First-principles data

Crystal; Symmetry; System; Theory; Volume per atom [Å^3/atom]; experiment
Ti6CBi; R-3m; -; DFT (r2SCAN); 16.8; -
La3Fe2N3P2; I4/mmm, #139; -; DFT (r2SCAN); 15.3; -
BaGeSi3O9; P-6c2, #188; -; DFT (r2SCAN); 12.9; -
Au2HgSnS3Te; Cm; -; DFT-PBEsol; 25.6; -
NbWMoSe6; P3m1, #156; -; r2SCAN+rVV10; 21.1; -
C6H5Cl3KNO5Ru; P-1, #2; -; r2SCAN+rVV10; 13.9; volume 14.51 Å³/atom (200 K, diffraction)
K2Cr3As3; Amm2, #38; -; DFT (r2SCAN); 24.0; -
In6Ga7; R-3m; -; DFT (r2SCAN); 22.0; -
Sr3Zn8Ga3; C2/m; -; DFT (r2SCAN); 19.9; -
La4N3; Pm-3m; -; optB88-vdW; 20.9; -
TiAg; Pmma, #51; -; MACE-MPA-0 (machine-learned potential); 17.3; TiAg (P4/mmm): volume 17.17 Å³/atom (diffraction)
Ba2Nb2O7; Cmc21, #36; -; DFT (r2SCAN); 15.0; -
K3BiCl6; P21/c; no spin; HSEsol; 30.2; -
Sc3NiRh2; P4/mmm; -; DFT (r2SCAN); 16.2; -
MnMo2Se4S2; Cc, #9; -; r2SCAN+rVV10; 19.7; -
BiGaO3; Cm; at 3 GPa; DFT-PBEsol; 12.5; -